Computed values

PBEsol predicts that B3N2As in I-4m2 (under uniaxial strain of -1% in the [100] direction) has an average volume per atom of 8.1 Å^3/atom.
r2SCAN gives Na3Ga5O9 in C2 an average volume per atom of 11.3 Å^3/atom.
r²SCAN+rVV10 gives K2RuCl6 in I4/mmm a maximum local magnetic moment of 1.32 μ_B, a spontaneous magnetization of 0.00 T and a FM stabilisation energy against the most favourable competing order of -22 meV per magnetic atom.
r²SCAN+rVV10 predicts that BiAsTeS2 in R3m (remark: without LO-TO splitting) has a top zone-centre optical mode of 266 cm-1.
PET-OMAD-S (machine-learned potential) predicts that a (100) slab of Sc5AlN6 in C2/m (t_film = 6.7 Å) has a γ_surf of 1.23 J/m^2.
PBEsol+DMFT at 1200 K with a fixed double counting, paramagnetic predicts that Co6IrPd in Fm-3m (double counting: fixed, kelvin: 1200) has a DMFT bandgap Eg in the PM phase of 0.0 eV, a m*/m_DFT from DMFT of 2.1, a γ_DMFT per f.u. of 106.3 mJ/(mol K²), a largest long-lived local moment along one axis in paramagnetic DMFT of 1.1 μ_B and a maximum DMFT instantaneous local moment √⟨m_z²⟩ of 1.69 μ_B.
r2SCAN predicts that Pb2Mn3(HPO4)2(PO4)2 in P21/c has an average volume per atom of 12.3 Å^3/atom. Measurements on Pb2Mn3(HPO4)2(PO4)2 (P21/c) find a volume of 12.29 Å³/atom (296 K, diffraction).
PBEsol predicts that NaInO2 in R-3m (+2.4% (0001) biaxial strain) has a lattice constant a of 3.317 Å, a cell length c of 16.14 Å, a density ρ of 5.501 g/cm3, an average nearest-neighbor distance ⟨dNN⟩ of 2.286 Å, a shortest bond length from O to its first coordination sphere of 2.226 Å and a maximum distance from O to its first-shell neighbors of 2.467 Å. Measurements on unstrained NaInO2 (rhombohedral delafossite, R-3m) find a = 3.235 Å (hexagonal setting).
r2SCAN gives Mn4Pt3ThO12 in Im-3 a maximum local magnetic moment of 3.24 μ_B, a spontaneous magnetization of 0.77 T, an absolute DOS spin polarization at EF of 100 % and a FM stabilisation energy against the most favourable competing order of 42 meV per magnetic atom.
LDA predicts that CaCd in R-3m has a density of electronic states g(E) within roughly 0.4 eV on either side of the Fermi level of 0.628 states/eV per atom.
PBE gives EuP2N4 in Ama2 a maximum local magnetic moment of 6.66 μ_B, a spontaneous magnetization of 0.94 T and a FM stabilisation energy against the most favourable competing order of 2 meV per magnetic atom.
PBE gives Hf2Ge in I4/mcm an average volume per atom of 19.4 Å^3/atom.
HSEsol gives Sn3SiO8 in Pmmm (-2% biaxial strain in the (010) plane) a calculated electronic band gap of 2.90 eV.
HSE06 predicts that Na3PaTe4 in I-43m has a calculated electronic band gap of 1.42 eV.
r2SCAN predicts that NaRuF6 in R-3 has a density ρ of 3.40 g/cm3, a decomposition energy (negative if stable) of -145 meV/atom and a cohesive energy Ec of 3.91 eV per atom.
MACE-MPA-0 (machine-learned potential) gives RbNa5 in P-3m1 a highest zone-center phonon frequency of the computed cell of 99.76 cm-1 and an alloy formation energy referenced to the Im-3m phases of rubidium and sodium of 31.47 meV/atom.